[hybrid DFT (HSE06)] CaSrPBr (R3m, rhombohedral): E_f = -1.71 eV/atom
[DFT (r2SCAN)] W₃Ge (Pm3̄n, cubic): E_f = 0.18 eV/atom
[MACE-MPA-0 (machine-learned potential)] Ti₃Ir₂NiZnAl₂ (Amm2, orthorhombic): E_f = -0.72 eV/atom
[r²SCAN+U] olivine cobalt(III) phosphate: E_f = -1.90 eV/atom
[DFT-LDA] CaTi₂Ga₄ (I4/mmm, tetragonal) (remark: doubtful: it includes the strain energy of another functional's geometry): E_f = -0.50 eV/atom
[r²SCAN+rVV10] YInS₃ (Ama2, orthorhombic): E_f = -1.53 eV/atom
[RPA@r²SCAN] MgCo₂P₂ (I4/mmm, tetragonal): E_f = -0.51 eV/atom
[MACE-MPA-0 (machine-learned potential)] ordered Si₀.₁Ge₀.₉ (R3m, rhombohedral): E_f = 0.01 eV/atom
[r²SCAN+rVV10] C11H14Cl2N2Sn (P-1): E_f = -0.18 eV/atom
[DFT (r2SCAN)] tungsten dioxide (Pnma, orthorhombic): E_f = -1.84 eV/atom; vs experiment: WO2 (P21/c): formation enthalpy = -589.6 kJ/mol (298 K, Kubaschewski thermochemical tables)
[PET-OMat-S (machine-learned potential)] Ti₆NbMo₂Ni₃ (Cmmm, orthorhombic): E_f = -0.23 eV/atom
[hybrid DFT (HSE06)] ZrNb6C2N5 (Imm2): E_f = -1.05 eV/atom
[r²SCAN+rVV10] Na₂CeI₆ (R3̄, rhombohedral): E_f = -1.37 eV/atom
[r²SCAN+U] SrBiCoSbO₆ (Pc, monoclinic): E_f = -1.90 eV/atom
[hybrid DFT (HSE06)] La₂ScSn₂ (Immm, orthorhombic): E_f = -0.82 eV/atom
[DFT (r2SCAN)] Sr2Sc2O5 (C2/m): E_f = -3.42 eV/atom
[r²SCAN+rVV10] La5Sb4S (I4/m): E_f = -1.69 eV/atom
[RPA@r²SCAN] In2Zn2O5 (P-3m1): E_f = -1.60 eV/atom
[PET-MAD-S 1.6 (machine-learned potential)] Nb8AlGaGe2 (P422): E_f = -0.40 eV/atom
[DFT (r2SCAN)] Ti₆IrSb (Pm3̄, cubic): E_f = -0.52 eV/atom
[SG4] V₃WRu₂ (P4/mmm, tetragonal): E_f = -0.22 eV/atom
[r²SCAN+rVV10] BaAgVTe₃ (P2₁/m, monoclinic): E_f = -0.93 eV/atom
[TPSS] CsAuS₂ (Cmcm, orthorhombic): E_f = -0.59 eV/atom
[hybrid DFT (HSE06)] FeCuSi (Cmcm, orthorhombic): E_f = -0.02 eV/atom